Simulation summary

TiP2OS6 in Fdd2
functional: r²SCAN
mean atomic volume: 30 A^3/atom

La2NiZn3 in Cm
functional: GGA-PBE
compression modulus: 59 GPa

NaNdO2 in I41/amd
functional: r²SCAN
ΔEf: -2.9 eV per atom

LiSbTe2 in Fd-3m
functional: r²SCAN
calculated smallest valence-to-conduction band separation at the same k-point: 1.37 eV

KYTe2 in R-3m
functional: r²SCAN+rVV10
density: 4.55 g/cm3
atomisation energy per atom: 4.23 eV per atom

half-Heusler ThRhSb
functional: HSE
calculated Eg: 1.2 eV

LaZn in Pm-3m, -1% biaxial strain in the (110) plane
functional: revPBE
electronic density of states near the Fermi level (within about 0.2 eV): 1.032 states/eV per atom
⟨vF⟩: 4.069 10⁵ m/s
total energy per atom referenced to zero strain: 1.096 meV/atom
mean in-plane normal stress in the tension-positive convention: -0.791 GPa

MgCl2 in P-31m
functional: r²SCANh
calculated Eg: 6.1 eV
expt.: MgCl2 (R-3m): band gap 9.2 eV

Pb3ScF9 in R-3
functional: r²SCAN+rVV10
low-frequency dielectric constant: 24

LiCuO in F-43m
functional: r²SCAN
mean atomic volume: 10 A^3/atom
expt.: LiCuO (I4/mmm): volume 11.50 Å³/atom (diffraction)

In4Te4SeS in P1
functional: HSE
calculated smallest valence-to-conduction band separation at the same k-point: 1.74 eV
calculated electronic band gap Eg with SOC included: 1.59 eV

Bi3SbTe6 in Pm, atomically thin sheet, 1 layer
functional: PBE+D3(BJ)
surface ionization potential: 5.2 eV